First-principles data

Experimentally, ScPt2Sn (Fm-3m) has a volume of 17.28 Å³/atom (diffraction).
Q: What does DFT (PBEsol) give for cubic ScPt<sub>2</sub>Sn [#225]?
A: The volume is 17.4 Å³ per atom.

Task: estimate the a learned potential, which relaxed it where DFT didn't result for Mg2Al5 [P6/mmm].
Answer: volume, as a learned potential alone relaxes it 18.24 Å³ per atom, formation energy, as a learned potential alone relaxes it 0.040 eV per atom and energy above rivals, as a learned potential alone relaxes it 54 meV per atom